Formula	Space group	observed	Theory	Remark	Result
AuSbTe	C2/c, No. 15	-	r2SCAN+rVV10	-	linear pressure coefficient of Eg -168 meV/GPa; theoretical volumetric deformation potential of the energy gap 5.84 eV; theoretical change in the smallest direct energy gap per unit volumetric strain 1.82 eV; bulk modulus −V(∂P/∂V) 34.7 GPa
rubidium potassium bromide RbK5Br6	C2/m, No. 12	-	r2SCAN+rVV10	-	linear pressure coefficient of Eg 167 meV/GPa; theoretical volumetric deformation potential of the energy gap -2.88 eV; theoretical change in the smallest direct energy gap per unit volumetric strain -2.88 eV; bulk modulus −V(∂P/∂V) 17.3 GPa
LiBiPd2O4	P4/nmm	-	DFT (r2SCAN)	-	linear pressure coefficient of Eg -27.2 meV/GPa; theoretical volumetric deformation potential of the energy gap 2.21 eV; theoretical change in the smallest direct energy gap per unit volumetric strain 1.00 eV; bulk modulus −V(∂P/∂V) 81.4 GPa
gadolinium lutetium sulfide GdLuS3	Cmcm, No. 63	-	DFT (r2SCAN)	-	linear pressure coefficient of Eg -34.6 meV/GPa; theoretical volumetric deformation potential of the energy gap 2.88 eV; theoretical change in the smallest direct energy gap per unit volumetric strain 2.25 eV; logarithmic derivative of the magnetic moment with respect to volume 0.01; bulk modulus −V(∂P/∂V) 83.2 GPa
LaYCr2O8	I-4m2	-	r2SCAN+U	-	linear pressure coefficient of Eg 3.0 meV/GPa; theoretical volumetric deformation potential of the energy gap -0.36 eV; theoretical change in the smallest direct energy gap per unit volumetric strain -0.15 eV; logarithmic derivative of the magnetic moment with respect to volume 0.27; bulk modulus −V(∂P/∂V) 121 GPa
Sr2(Se2O5)(SeO3)	P-1, No. 2	-	DFT (r2SCAN)	-	linear pressure coefficient of Eg -49.4 meV/GPa; theoretical volumetric deformation potential of the energy gap 1.39 eV; theoretical change in the smallest direct energy gap per unit volumetric strain 1.97 eV; bulk modulus −V(∂P/∂V) 28.2 GPa
thortveitite-type Mn2As2O7	-	-	r2SCAN+U	-	linear pressure coefficient of Eg -6.7 meV/GPa; theoretical volumetric deformation potential of the energy gap 0.73 eV; theoretical change in the smallest direct energy gap per unit volumetric strain 0.73 eV; logarithmic derivative of the magnetic moment with respect to volume 0.08; bulk modulus −V(∂P/∂V) 109 GPa
C14H16N2O2S	P-1, No. 2	-	r2SCAN+rVV10	-	linear pressure coefficient of Eg -90.6 meV/GPa; theoretical volumetric deformation potential of the energy gap 1.18 eV; theoretical change in the smallest direct energy gap per unit volumetric strain 0.81 eV; bulk modulus −V(∂P/∂V) 13.0 GPa
strontium lanthanum gallium sulfide SrLaGaS4	P21/m, No. 11	-	r2SCAN+rVV10	-	linear pressure coefficient of Eg -83.7 meV/GPa; theoretical volumetric deformation potential of the energy gap 3.88 eV; theoretical change in the smallest direct energy gap per unit volumetric strain 4.04 eV; bulk modulus −V(∂P/∂V) 46.4 GPa
PbReO4Cl	Pmn21, No. 31	-	DFT (r2SCAN)	-	linear pressure coefficient of Eg -48.4 meV/GPa; theoretical volumetric deformation potential of the energy gap 1.11 eV; theoretical change in the smallest direct energy gap per unit volumetric strain 3.16 eV; bulk modulus −V(∂P/∂V) 22.9 GPa
Sr2CrRuO6	C2/m	-	r2SCAN+U	-	linear pressure coefficient of Eg -13.5 meV/GPa; theoretical volumetric deformation potential of the energy gap 2.43 eV; theoretical change in the smallest direct energy gap per unit volumetric strain 1.01 eV; logarithmic derivative of the magnetic moment with respect to volume 0.50; bulk modulus −V(∂P/∂V) 179 GPa
ytterbium titanium oxide Yb2Ti2O7	Fd-3m, No. 227	bulk modulus = 219 GPa (high-pressure X-ray diffraction)	DFT (r2SCAN)	-	linear pressure coefficient of Eg 9.4 meV/GPa; theoretical volumetric deformation potential of the energy gap -1.91 eV; theoretical change in the smallest direct energy gap per unit volumetric strain -1.91 eV; logarithmic derivative of the magnetic moment with respect to volume 0.07; bulk modulus −V(∂P/∂V) 204 GPa
Ba5(AsO4)3S	P21/m, No. 11	-	DFT (r2SCAN)	-	linear pressure coefficient of Eg 28.7 meV/GPa; theoretical volumetric deformation potential of the energy gap -1.67 eV; theoretical change in the smallest direct energy gap per unit volumetric strain -1.61 eV; logarithmic derivative of the magnetic moment with respect to volume -0.08; bulk modulus −V(∂P/∂V) 58.4 GPa
NiSe3O9	Cc, No. 9	-	r2SCAN+U	-	linear pressure coefficient of Eg -13.3 meV/GPa; theoretical volumetric deformation potential of the energy gap 0.48 eV; logarithmic derivative of the magnetic moment with respect to volume -0.03; bulk modulus −V(∂P/∂V) 36.3 GPa
gamma-Na2BeF4	-	-	DFT (r2SCAN)	-	linear pressure coefficient of Eg 110 meV/GPa; theoretical volumetric deformation potential of the energy gap -4.62 eV; theoretical change in the smallest direct energy gap per unit volumetric strain -4.62 eV; bulk modulus −V(∂P/∂V) 42.1 GPa
lanthanum silver indium sulfide La2AgInS5	Cmc21, No. 36	-	DFT (r2SCAN)	-	linear pressure coefficient of Eg 14.9 meV/GPa; theoretical volumetric deformation potential of the energy gap -0.96 eV; theoretical change in the smallest direct energy gap per unit volumetric strain -0.96 eV; bulk modulus −V(∂P/∂V) 64.4 GPa
pyrargyrite (Ag3SbS3)	R3c	-	DFT (r2SCAN)	-	linear pressure coefficient of Eg -130 meV/GPa; theoretical volumetric deformation potential of the energy gap 3.82 eV; theoretical change in the smallest direct energy gap per unit volumetric strain 3.52 eV; bulk modulus −V(∂P/∂V) 29.3 GPa
BiSbS3	Pnma, No. 62	-	r2SCAN+rVV10	-	linear pressure coefficient of Eg -75.4 meV/GPa; theoretical volumetric deformation potential of the energy gap 2.08 eV; theoretical change in the smallest direct energy gap per unit volumetric strain 3.03 eV; bulk modulus −V(∂P/∂V) 27.6 GPa
LaInGeSe4	P21	-	r2SCAN+rVV10	-	linear pressure coefficient of Eg -131 meV/GPa; theoretical volumetric deformation potential of the energy gap 3.20 eV; theoretical change in the smallest direct energy gap per unit volumetric strain 1.82 eV; bulk modulus −V(∂P/∂V) 24.4 GPa
Ag2CdSiTeSe3	Cm	-	r2SCAN+rVV10	-	linear pressure coefficient of Eg 54.2 meV/GPa; theoretical volumetric deformation potential of the energy gap -2.56 eV; theoretical change in the smallest direct energy gap per unit volumetric strain -2.44 eV; bulk modulus −V(∂P/∂V) 47.3 GPa
rubidium cerium selenide RbCeSe2	R-3m, No. 166	-	r2SCAN+rVV10	-	linear pressure coefficient of Eg -13.3 meV/GPa; theoretical volumetric deformation potential of the energy gap 0.49 eV; theoretical change in the smallest direct energy gap per unit volumetric strain 0.49 eV; logarithmic derivative of the magnetic moment with respect to volume 0.09; bulk modulus −V(∂P/∂V) 36.8 GPa
C4H6O6	P-1, No. 2	-	r2SCAN+rVV10	-	linear pressure coefficient of Eg -47.7 meV/GPa; theoretical volumetric deformation potential of the energy gap 1.00 eV; theoretical change in the smallest direct energy gap per unit volumetric strain 0.53 eV; bulk modulus −V(∂P/∂V) 21.0 GPa
osmium chloride OsCl4	Cmmm, No. 65	-	r2SCAN+rVV10	-	linear pressure coefficient of Eg -77.5 meV/GPa; theoretical volumetric deformation potential of the energy gap 1.41 eV; theoretical change in the smallest direct energy gap per unit volumetric strain 1.46 eV; logarithmic derivative of the magnetic moment with respect to volume 0.19; bulk modulus −V(∂P/∂V) 18.2 GPa
lithium oxide LiO3	Imm2, No. 44	-	DFT (r2SCAN)	-	linear pressure coefficient of Eg -38.1 meV/GPa; theoretical volumetric deformation potential of the energy gap 1.52 eV; theoretical change in the smallest direct energy gap per unit volumetric strain 1.07 eV; logarithmic derivative of the magnetic moment with respect to volume 0.68; bulk modulus −V(∂P/∂V) 39.9 GPa
ZnMo2O4	Fd-3m	-	r2SCAN+U	-	linear pressure coefficient of Eg 21.3 meV/GPa; theoretical volumetric deformation potential of the energy gap -3.60 eV; theoretical change in the smallest direct energy gap per unit volumetric strain -3.52 eV; logarithmic derivative of the magnetic moment with respect to volume 0.39; bulk modulus −V(∂P/∂V) 169 GPa
BaB4O7	Pmn21, No. 31	-	DFT (r2SCAN)	-	linear pressure coefficient of Eg 34.4 meV/GPa; theoretical volumetric deformation potential of the energy gap -5.82 eV; theoretical change in the smallest direct energy gap per unit volumetric strain -6.66 eV; bulk modulus −V(∂P/∂V) 169 GPa
BiMgF6	P-31c	-	DFT (r2SCAN)	-	linear pressure coefficient of Eg -7.2 meV/GPa; theoretical volumetric deformation potential of the energy gap 0.23 eV; theoretical change in the smallest direct energy gap per unit volumetric strain 0.03 eV; logarithmic derivative of the magnetic moment with respect to volume 0.18; bulk modulus −V(∂P/∂V) 32.1 GPa
A-site-ordered perovskite TmCu3Fe4O12	Im-3, No. 204	-	r2SCAN+U	4f levels left out; 4f moments left out	linear pressure coefficient of Eg -7.9 meV/GPa; theoretical volumetric deformation potential of the energy gap 1.68 eV; theoretical change in the smallest direct energy gap per unit volumetric strain 1.77 eV; logarithmic derivative of the magnetic moment with respect to volume 0.14; bulk modulus −V(∂P/∂V) 213 GPa
lanthanum magnesium titanium oxide La4MgTi3O12	P-1, No. 2	-	r2SCAN+U	-	linear pressure coefficient of Eg -17.3 meV/GPa; theoretical volumetric deformation potential of the energy gap 2.74 eV; theoretical change in the smallest direct energy gap per unit volumetric strain 2.48 eV; logarithmic derivative of the magnetic moment with respect to volume 0.13; bulk modulus −V(∂P/∂V) 159 GPa
La2ZnTiO6	P21/c	-	DFT (r2SCAN)	-	linear pressure coefficient of Eg -1.9 meV/GPa; theoretical volumetric deformation potential of the energy gap 0.31 eV; theoretical change in the smallest direct energy gap per unit volumetric strain 0.27 eV; bulk modulus −V(∂P/∂V) 164 GPa
Ca4SnTe5	I4/mmm	-	r2SCAN+rVV10	-	linear pressure coefficient of Eg -40.9 meV/GPa; theoretical volumetric deformation potential of the energy gap 1.74 eV; theoretical change in the smallest direct energy gap per unit volumetric strain 1.74 eV; bulk modulus −V(∂P/∂V) 42.5 GPa
churchite-(Y) (YPO4·2H2O)	-	-	r2SCAN+rVV10	-	linear pressure coefficient of Eg 96.1 meV/GPa; theoretical volumetric deformation potential of the energy gap -7.44 eV; theoretical change in the smallest direct energy gap per unit volumetric strain -7.23 eV; bulk modulus −V(∂P/∂V) 77.4 GPa